{"compound": "paramontroseite VO2", "space_group": "Pnma", "system": "-2.4% biaxial strain in the (010) plane", "method": "HSE12s", "V/N [Å3/atom]": 10.2, "lab value": "unstrained VO2 (Pnma): volume 11.21 Å³/atom (diffraction)"}
{"compound": "tetragonal lanthanum yttrium indium oxide (La₂Y₂In₂O)", "space_group": "I4/mmm", "system": "constrained to the La₂Sc₂In₂O lattice", "method": "HSEsol", "computed bandgap [eV]": 0.00}
{"compound": "TiV2Mo5", "space_group": "I4/mmm", "method": "r2SCAN meta-GGA", "PDOS(EF) of titanium 3d orbitals per eV per atom of Ti": 0.69, "PDOS(EF) of vanadium 3d orbitals per eV per atom of V": 0.68, "PDOS(EF) of molybdenum 4d orbitals per eV per atom of Mo": 0.51}
{"compound": "tetragonal MgGeP₂", "space_group": "P4̄m2", "system": "under uniaxial strain of -1.5% in the [100] direction, other dimensions fixed", "method": "PET-OMat-S (machine-learned potential)", "lowest zone-center optical phonon frequency (negative if imaginary) [1/cm]": 98.79}
{"compound": "orthorhombic yttrium niobium oxide (Y₃NbO₇)", "space_group": "Cmcm", "system": "biaxial ε∥ = +1.6%, (001) plane", "method": "DFT (PBEsol)", "V/N [Å3/atom]": 13.1}
{"compound": "triclinic FeSbO₂Cl", "space_group": "P1", "method": "r²SCAN+U+rVV10 shifted to the HSE06 gap", "threshold energy for direct absorption of 1 per micrometer [eV]": 3.38, "computed blueshift of the absorption onset from the bandgap [eV]": 0.16, "threshold energy for direct absorption of 10 per micrometer [eV]": 4.70, "α_direct at λ = 589 nm [per μm]": 0.00, "ideal PCE at 0.5 μm absorber thickness (direct transitions only) [%]": 1.6}
{"compound": "WCrSi4", "space_group": "C2/m", "method": "r2SCAN meta-GGA", "elastic tensor component C11 [GPa]": 534, "elastic tensor component C12 [GPa]": 97.5, "elastic tensor component C13 [GPa]": 81.9, "elastic tensor component C22 [GPa]": 418, "elastic tensor component C23 [GPa]": 121, "elastic tensor component C33 [GPa]": 446}
{"compound": "TiZn₂ Laves phase", "method": "r2SCAN meta-GGA", "free-carrier plasma energy without interband screening [eV]": 3.56, "lowest of the three principal unscreened plasma energies [eV]": 3.33, "lowest bulk plasmon energy [eV]": 14.53, "−ε1/ε2 at 633 nm": 0.18, "solar absorptance of an opaque sample [%]": 42, "T_vis of a 10 nm film [%]": 26}
{"compound": "orthorhombic palladium silver antimonide (Pd₈AgSb₂)", "space_group": "Immm", "system": "121Sb Mössbauer spectroscopy", "method": "r2SCAN meta-GGA", "δ(Sb) relative to InSb [mm/s]": 1.82, "quadrupolar coupling constant at the Sb nucleus [mm/s]": -0.95, "principal EFG component Vzz at the Sb site [×10²¹ V/m²]": 2.17, "electric field gradient asymmetry η at the antimony nucleus": 0.79}
{"compound": "SrMoMnP2", "space_group": "I-4m2", "method": "r2SCAN meta-GGA", "PDOS(EF) of strontium 4d orbitals per eV per atom of Sr": 0.30, "PDOS(EF) of molybdenum 4d orbitals per eV per atom of Mo": 1.08, "PDOS(EF) of manganese 3d orbitals per eV per atom of Mn": 0.52, "PDOS(EF) of phosphorus 3p orbitals per eV per atom of P": 0.16}
{"compound": "monoclinic C₁₀H₁₂I₈N₂Te", "space_group": "C2/c", "method": "r²SCAN+rVV10", "hole effective mass along the b axis [m0]": 0.69, "effective mass of holes in the [101] direction [m0]": 0.91, "effective mass of holes in a direction inclined at 13° to [101̄] [m0]": 21}
{"compound": "glassy La–Hf–O (22.6 at.% La, 14.5 at.% Hf and 62.9 at.% O)", "method": "r²SCAN+rVV10", "remark": "a learned potential made the glass", "harmonic vibrational heat capacity per unit mass at 100 K [kJ/(kg K)]": 0.147, "harmonic vibrational heat capacity per unit mass at 150 K [kJ/(kg K)]": 0.209, "harmonic vibrational heat capacity per unit mass at 200 K [kJ/(kg K)]": 0.252, "harmonic vibrational heat capacity per unit mass at 250 K [kJ/(kg K)]": 0.282, "harmonic vibrational heat capacity per unit mass at 300 K [kJ/(kg K)]": 0.303, "harmonic vibrational heat capacity per unit mass at 400 K [kJ/(kg K)]": 0.328}